Task: estimate the vdW-DF-cx result for AgAlTe2 in I-42d.
Answer: volume 30.2 Å3/atom
In the lab, AgAlTe2 (I-42d) shows a volume of 29.31 Å³/atom (diffraction).

Q: What does r2SCAN+rVV10 give for Nb2OTe2 in P4/mmm?
A: The volume is 28.4 Å3/atom.

Q: What does DFT (PBEsol) give for SrVF6 in R-3m?
A: The volume is 12.6 Å3/atom.

Q: What does r2SCAN meta-GGA give for Ga3BAsSb2P in Pm?
A: The volume is 22.2 Å3/atom.

Q: What does r2SCAN meta-GGA give for CoFe6 in R-3m?
A: The volume is 9.9 Å3/atom.

Task: estimate the r2SCAN meta-GGA result for a random alloy of Lu2Ti1.3Sn0.7O7 in Fd-3m.
Answer: volume 11.8 Å3/atom

Q: What does DFT (PBEsol) give for Mg2Y2Au2AgZn in P-4m2?
A: The volume is 19.9 Å3/atom.

Q: What does r2SCAN+rVV10 give for Rb2MnU2S6 in C2/m?
A: The volume is 28.4 Å3/atom.

Q: What does DFT (PBEsol) give for BaCuNiGa in R3m?
A: The volume is 21.2 Å3/atom.

Task: estimate the rev-vdW-DF2 result for ClF·HF in P2_1.
Answer: volume 16.1 Å3/atom

Task: estimate the r2SCAN meta-GGA result for TmY2N3 in P-3m1.
Answer: volume 14.3 Å3/atom

Task: estimate the r2SCAN meta-GGA result for La3Mg2Al in P-3m1.
Answer: volume 29.9 Å3/atom